Computed values

ScMoFe [Imma, No. 74]; DFT-PBEsol; cell volume per atom: 15.4 Å^3/atom
PdScTe [F-43m, No. 216]; DFT (r2SCAN); cell volume per atom: 22.0 Å^3/atom
C40 WSi<sub>2</sub>, uniaxially strained by +1.6% along [11-20]; N12; cell volume per atom: 13.5 Å^3/atom; vs expt.: unstrained WSi2 (I4/mmm): volume 13.48 Å³/atom (diffraction)
Pt<sub>3</sub>SSe<sub>5</sub> [P31m, No. 157], uniaxially strained by +0.5% along [11-20]; HSE06+D3(BJ) (remark: doubtful: it relaxed to a cell whose proportions differ from the given one's by over 8%); cell volume per atom: 18.7 Å^3/atom
TiRh<sub>2</sub> [Cmmm, No. 65], +1% equibiaxial strain in (001); DFT (r2SCAN); cell volume per atom: 14.4 Å^3/atom
Na<sub>2</sub>InF<sub>5</sub> [Cmcm, No. 63]; DFT (r2SCAN); cell volume per atom: 16.1 Å^3/atom
NaTiS2 [P-3m1]; SCAN+rVV10; cell volume per atom: 17.8 Å^3/atom; vs expt.: NaTiS2 (R-3m): volume 17.87 Å³/atom (diffraction)
Zr<sub>2</sub>Te<sub>4</sub>O<sub>11</sub>Cl<sub>2</sub> [P-1, No. 2]; r2SCAN+rVV10; cell volume per atom: 16.8 Å^3/atom; vs expt.: volume 16.95 Å³/atom (100 K, diffraction)
Au<sub>3</sub>AsSe<sub>3</sub> [R3c, No. 161]; DFT-PBEsol; cell volume per atom: 22.1 Å^3/atom
CaMg<sub>5</sub>ZnCu [Imm2, No. 44]; hybrid DFT (HSE06); cell volume per atom: 22.6 Å^3/atom
ZrNbC<sub>2</sub> [R3m, No. 160]; TM; cell volume per atom: 12.3 Å^3/atom
CaCuO2 [Cmmm]; DFT (r2SCAN); cell volume per atom: 11.7 Å^3/atom